Calculated properties

Compound  Symmetry  observed  Functional  K0 [GPa]
jamesonite (Pb4FeSb6S14)  -  -  PBE0  24
trigonal Fe3Co3Pd4 intermetallic  P3m1, trigonal  -  MACE-MPA-0 (machine-learned potential)  152
rhombohedral Rb6OBr4  R-3c, rhombohedral  -  r²SCAN+rVV10  15
monoclinic copper manganese oxide CuMnO2  C2/m, monoclinic  bulk modulus 116 GPa (monoclinic distorted delafossite, powder, synchrotron XRD in diamond anvil cell)  HSEsol, Reuss's bound, as under hydrostatic pressure  118